When VTiCN in P3m1, no. 156 is calculated with AM05 (remark: doubtful: it includes the strain energy of another functional's geometry), the ΔEf is -0.8 eV atom⁻¹.
When CsCl-type thallous fluoride is calculated with hybrid DFT (HSE06), the ΔEf is -1.6 eV atom⁻¹. As measured, TlF (Pbcm) has a formation enthalpy of -325 kJ/mol (298 K).
When TiCrF5 in C2/c, no. 15 is calculated with r2SCAN+U, the ΔEf is -3.2 eV atom⁻¹.
When BeCaLi2N2 in R-3m, no. 166 is calculated with DFT (r2SCAN), the ΔEf is -0.8 eV atom⁻¹.
We ran DFT (r2SCAN) on TcVAcSrO6 in P-1, no. 2 and found that its ΔEf is -2.9 eV atom⁻¹.
When Ru3Mn3SiAs2 in P-62m, no. 189 is calculated with DFT (r2SCAN), the ΔEf is -0.5 eV atom⁻¹.
We ran PET-OMat-S (machine-learned potential) on AlLiGe in I41md, no. 109 and found that its ΔEf is 0.0 eV atom⁻¹.
We ran r2SCAN+rVV10 on Al2InTlTe4 in I422, no. 97 and found that its ΔEf is -0.5 eV atom⁻¹.
We ran DFT-PBE on Zr2SiO6 in C2/c, no. 15 and found that its ΔEf is -3.2 eV atom⁻¹.
When SnCrK2F6 in I4/mmm, no. 139 is calculated with r2SCAN+U, the ΔEf is -2.7 eV atom⁻¹.
We ran PBE+U on NiCs2F5 in P4/mmm, no. 123 and found that its ΔEf is -2.5 eV atom⁻¹.
When ZnNa2SiS4 in I-4, no. 82 is calculated with DFT (r2SCAN), the ΔEf is -1.1 eV atom⁻¹.
We ran r2SCAN+rVV10 on U3RaCs4O12 in Cm, no. 8 (nonmagnetic calculation) and found that its ΔEf is -3.0 eV atom⁻¹.
When GaTaRh2 in Fm-3m, no. 225 is calculated with DFT (r2SCAN), the ΔEf is -0.6 eV atom⁻¹.
We ran r2SCAN+rVV10 on Sb8Te3 in R-3m, no. 166 and found that its ΔEf is -0.1 eV atom⁻¹.
When GaTi2Zr in Amm2, no. 38 is calculated with DFT (r2SCAN), the ΔEf is -0.3 eV atom⁻¹.
We ran r2SCAN+rVV10 on Ra2P2Se6 in R-3m, no. 166 and found that its ΔEf is -1.2 eV atom⁻¹.
We ran DFT (r2SCAN) on Zn4LiP3 in R-3m, no. 166 and found that its ΔEf is -0.4 eV atom⁻¹.
When CdTl4F6 in R-3, no. 148 is calculated with HSEsol, the ΔEf is -1.8 eV atom⁻¹.
When C15 Ru2Th is calculated with r2SCAN+rVV10, the ΔEf is -0.3 eV atom⁻¹. In the lab, it shows a formation enthalpy of -86.5 kJ/mol, or -0.299 eV per atom (by direct synthesis calorimetry).
When UON in R-3m, no. 166 is calculated with DFT-PBEsol, the ΔEf is -2.4 eV atom⁻¹.
When GaNi3NaO5 in P2/m, no. 10 is calculated with DFT (r2SCAN), the ΔEf is -1.5 eV atom⁻¹.
We ran DFT (r2SCAN) on Bi2AgNaS4 in R-3m, no. 166 and found that its ΔEf is -0.6 eV atom⁻¹.
We ran hybrid DFT (HSE06) on CdGeTeO6 in P312, no. 149 and found that its ΔEf is -1.3 eV atom⁻¹.